Calculated properties

r2SCAN predicts that NdHo3S6 [No. 11] (remark: without LO-TO splitting) has a highest Γ-point phonon frequency of 347 1/cm.
rVV10 gives skippenite (Bi2Se2Te) (remark: without LO-TO splitting) a highest Γ-point phonon frequency of 158 1/cm. As measured, it has a highest zone-centre phonon of 159 cm⁻¹ (rhombohedral tetradymite-type, 300 K, polarised micro-Raman).
PBEsol predicts that V4MoAl [No. 123] (remark: without LO-TO splitting) has a highest Γ-point phonon frequency of 349 1/cm.
r2SCAN gives NaLi3B2F10 [No. 12] (+1% biaxial strain in the (001) plane) (remark: without LO-TO splitting) a highest Γ-point phonon frequency of 1091 1/cm.